{"formula": "La3ScGe2", "sg": "Immm", "xc": "r2SCAN", "convex hull distance ΔE_hull [meV per atom]": 79, "cohesive energy [eV/atom]": 4.65, "N(E_F) [per eV per atom]": 0.73, "Sommerfeld constant without mass enhancement [mJ/(mol K²)]": 10.32, "D_calc [g/cm3]": 5.91}
{"formula": "CuInTeS", "sg": "I212121", "xc": "harmonic phonons in HSE06 (as a correction to r2SCAN's)", "vibrational entropy at 298 K (HSE06) [J/(mol K)]": 155.6, "HSE06 harmonic constant-volume heat capacity C_V at 298 K [J/(mol K)]": 94.8, "HSE06 ratio of the top to the bottom of the first phonon gap (1 if gapless)": 1.15, "highest zone-centre mode wavenumber from HSE06 neglecting LO/TO splitting [cm^-1]": 285, "largest imaginary phonon frequency (HSE06, given as negative, 0 if none) [cm^-1]": 0, "lowest HSE06 optical phonon frequency at Γ (negative if imaginary) [cm^-1]": 58}
{"formula": "Sr₃Ru₂Ge₇", "sg": "Cmmm, orthorhombic", "xc": "r2SCAN", "convex hull distance ΔE_hull [meV per atom]": 139, "cohesive energy [eV/atom]": 4.15, "N(E_F) [per eV per atom]": 0.48, "Sommerfeld constant without mass enhancement [mJ/(mol K²)]": 13.7, "D_calc [g/cm3]": 6.25}
{"formula": "CrN", "sg": "P-6m2", "expt.": "CrN (Fm-3m): standard entropy = 9.01 cal/(mol K)", "xc": "r2SCAN", "S_298.15 [J/(mol K)]": 24.34}
{"formula": "AgCuAl₆", "sg": "Fm-3m, cubic", "xc": "PBEsol", "lowest optical phonon frequency at Γ (imaginary shown as negative) [cm^-1]": 71.50, "orientation-averaged linear thermal expansion coefficient α_L(300 K) [×10⁻⁶ K⁻¹]": 23.54, "thermodynamic Grüneisen parameter γ_th at room temperature": 2.707, "isobaric heat capacity C_p at room temperature [J/(mol K)]": 198.00, "S_298.15 [J/(mol K)]": 268.32}
{"formula": "Mg₂ScTi₃S₈", "sg": "R-3m, rhombohedral", "xc": "r2SCAN", "convex hull distance ΔE_hull [meV per atom]": 56, "cohesive energy [eV/atom]": 4.92, "N(E_F) [per eV per atom]": 0.18, "Sommerfeld constant without mass enhancement [mJ/(mol K²)]": 5.9, "D_calc [g/cm3]": 2.88}
{"formula": "superfluorous phase B (Mg₁₀Si₃O₁₄F₄)", "xc": "r2SCAN", "constant-volume heat capacity at 50 K [J/(mol K)]": 25, "constant-volume heat capacity at 100 K [J/(mol K)]": 140, "constant-volume heat capacity at 200 K [J/(mol K)]": 391, "constant-volume heat capacity at 298 K [J/(mol K)]": 536, "constant-volume heat capacity at 600 K [J/(mol K)]": 698, "constant-volume heat capacity at 1000 K [J/(mol K)]": 744}
{"formula": "BaCo₂Cu", "sg": "Cm, monoclinic", "xc": "PBEsol+DMFT", "Sommerfeld parameter γ [mJ/(mol K²)]": 65.96}
{"formula": "Ba₂MgZn", "sg": "P4/mmm, tetragonal", "xc": "r2SCAN", "convex hull distance ΔE_hull [meV per atom]": 35, "cohesive energy [eV/atom]": 1.92, "N(E_F) [per eV per atom]": 0.72, "Sommerfeld constant without mass enhancement [mJ/(mol K²)]": 6.76, "D_calc [g/cm3]": 4.02}
{"formula": "Rh₄Co (001)", "sg": "C2/m, monoclinic", "case": "16.8 Å film", "xc": "PBEsol+DMFT", "Sommerfeld parameter γ [mJ/(mol K²)]": 37.395}
{"formula": "MnAu4Bi", "sg": "P4/mmm", "xc": "r2SCAN", "convex hull distance ΔE_hull [meV per atom]": 83, "cohesive energy [eV/atom]": 3.28, "N(E_F) [per eV per atom]": 0.31, "Sommerfeld constant without mass enhancement [mJ/(mol K²)]": 4.32, "D_calc [g/cm3]": 15.11, "formation energy with SOC [eV/atom]": -0.064}
{"formula": "WFe₅Al₄", "sg": "P4/mmm, tetragonal", "xc": "PBEsol+DMFT", "Sommerfeld parameter γ [mJ/(mol K²)]": 49.57}
{"formula": "TiNbNi2Si4", "sg": "P4mm", "xc": "PBEsol+DMFT", "Sommerfeld parameter γ [mJ/(mol K²)]": 20.928}
{"formula": "AgCuAl₂Te₄", "sg": "I-4, tetragonal", "xc": "r2SCAN, harmonic", "ratio of the frequencies just above and just below the lowest phonon gap in r2SCAN (1 for a gapless spectrum)": 1.77, "zero-point energy E_ZP from r2SCAN phonons [meV per atom]": 27.8, "r2SCAN phonon entropy S_ph(298 K) [J/(mol K)]": 316.0}
{"formula": "3C-SiC", "sg": "F-43m", "expt.": "heat capacity = 27 J/(mol K) (3C, 298 K)", "xc": "r2SCAN, quasi-harmonic to first order, at constant pressure, with the electrons' part, if any", "heat capacity at constant pressure at room temperature (r2SCAN) [J/(mol K)]": 26.8}
{"formula": "WRh", "sg": "P4/mmm, tetragonal", "xc": "r2SCAN", "convex hull distance ΔE_hull [meV per atom]": 40, "cohesive energy [eV/atom]": 6.86, "N(E_F) [per eV per atom]": 0.44, "Sommerfeld constant without mass enhancement [mJ/(mol K²)]": 2.08, "D_calc [g/cm3]": 16.28, "formation energy with SOC [eV/atom]": -0.145}
{"formula": "Sc4Pd7Ga6", "sg": "Im-3m", "xc": "r2SCAN", "convex hull distance ΔE_hull [meV per atom]": 0.0, "cohesive energy [eV/atom]": 4.48, "N(E_F) [per eV per atom]": 0.44, "Sommerfeld constant without mass enhancement [mJ/(mol K²)]": 17.5, "D_calc [g/cm3]": 7.96}
{"formula": "VMnRu₄Si₂", "sg": "R-3m, rhombohedral", "xc": "r2SCAN", "convex hull distance ΔE_hull [meV per atom]": 0.0, "cohesive energy [eV/atom]": 5.93, "N(E_F) [per eV per atom]": 0.34, "Sommerfeld constant without mass enhancement [mJ/(mol K²)]": 6.40, "D_calc [g/cm3]": 9.17}
{"formula": "LuPa₂O₆", "sg": "Immm, orthorhombic", "xc": "r2SCAN", "convex hull distance ΔE_hull [meV per atom]": 0.0, "cohesive energy [eV/atom]": 7.73, "N(E_F) [per eV per atom]": 0.33, "Sommerfeld constant without mass enhancement [mJ/(mol K²)]": 7.11, "D_calc [g/cm3]": 10.44, "formation energy with SOC [eV/atom]": -3.955}
{"formula": "YW₂Si₂C", "sg": "P4/mmm, tetragonal", "xc": "r2SCAN", "convex hull distance ΔE_hull [meV per atom]": 85, "cohesive energy [eV/atom]": 6.55, "N(E_F) [per eV per atom]": 0.37, "Sommerfeld constant without mass enhancement [mJ/(mol K²)]": 5.22, "D_calc [g/cm3]": 9.31, "formation energy with SOC [eV/atom]": -0.365}
{"formula": "VRu₄Ge₃", "sg": "I4/mmm, tetragonal", "xc": "PBEsol+DMFT", "Sommerfeld parameter γ [mJ/(mol K²)]": 21.552}
{"formula": "Hf₂RhGa₂", "sg": "C2/m, monoclinic", "xc": "r2SCAN", "convex hull distance ΔE_hull [meV per atom]": 66, "cohesive energy [eV/atom]": 5.47, "N(E_F) [per eV per atom]": 0.47, "Sommerfeld constant without mass enhancement [mJ/(mol K²)]": 5.55, "D_calc [g/cm3]": 11.3, "formation energy with SOC [eV/atom]": -0.701}
{"formula": "Ba₃Lu₄O₉", "sg": "R3, rhombohedral", "expt.": "volume = 16.24 Å³/atom (diffraction)", "xc": "r2SCAN", "300 K volume [Å^3/atom]": 16.33, "density at room temperature [g/cm3]": 7.98, "bulk modulus without zero-point or thermal effects [GPa]": 120, "0 K bulk modulus [GPa]": 118, "300 K bulk modulus [GPa]": 115, "Cp at room temperature [J/(mol K)]": 346}
{"formula": "α-Al₄SiC₄", "xc": "r2SCAN", "phonon entropy at 50 K [J/(mol K)]": 0.9, "phonon entropy at 100 K [J/(mol K)]": 12.6, "phonon entropy at 200 K [J/(mol K)]": 55.8, "phonon entropy at 298 K [J/(mol K)]": 103.5, "phonon entropy at 600 K [J/(mol K)]": 224.1, "phonon entropy at 1000 K [J/(mol K)]": 329.4}
{"formula": "ZrVSn", "sg": "P4/nmm, tetragonal", "xc": "PBEsol+DMFT", "Sommerfeld parameter γ [mJ/(mol K²)]": 5.004}
{"formula": "NbMnAl", "sg": "Imma, orthorhombic", "xc": "r2SCAN", "convex hull distance ΔE_hull [meV per atom]": 0.0, "cohesive energy [eV/atom]": 4.75, "N(E_F) [per eV per atom]": 0.34, "Sommerfeld constant without mass enhancement [mJ/(mol K²)]": 2.40, "D_calc [g/cm3]": 6.33}
{"formula": "Cu₃Sn with 12 of 30 Cu atoms replaced by Pd and 2 of 10 Sn atoms by Ga", "xc": "r2SCAN", "volume change on formation from the elements [%]": -9.83, "enthalpy of formation from the elements [eV/atom]": -0.263, "E_hull (compound itself excluded from the hull) [eV/atom]": 0.064}
{"formula": "Hf2NbAg", "sg": "P4/mmm", "xc": "PBEsol+DMFT", "Sommerfeld parameter γ [mJ/(mol K²)]": 9.584}
{"formula": "Sc₃ZrAl₈", "sg": "R3m, rhombohedral", "xc": "r2SCAN", "convex hull distance ΔE_hull [meV per atom]": 0.0, "cohesive energy [eV/atom]": 4.43, "N(E_F) [per eV per atom]": 0.39, "Sommerfeld constant without mass enhancement [mJ/(mol K²)]": 11.0, "D_calc [g/cm3]": 3.43}
{"formula": "B37N35", "sg": "Pm", "xc": "r2SCAN+rVV10, harmonic", "ratio of the frequencies just above and just below the lowest phonon gap in r2SCAN (1 for a gapless spectrum)": 1, "zero-point energy E_ZP from r2SCAN phonons [meV per atom]": 154.5, "r2SCAN phonon entropy S_ph(298 K) [J/(mol K)]": 533}
{"formula": "Mo6Ga31", "sg": "P-1", "xc": "r2SCAN", "convex hull distance ΔE_hull [meV per atom]": 21, "cohesive energy [eV/atom]": 3.41, "N(E_F) [per eV per atom]": 0.30, "Sommerfeld constant without mass enhancement [mJ/(mol K²)]": 26.3, "D_calc [g/cm3]": 7.09}
{"formula": "Ti2Co2Ga", "sg": "Immm", "xc": "r2SCAN", "convex hull distance ΔE_hull [meV per atom]": 147, "cohesive energy [eV/atom]": 4.67, "N(E_F) [per eV per atom]": 0.58, "Sommerfeld constant without mass enhancement [mJ/(mol K²)]": 6.90, "D_calc [g/cm3]": 6.97}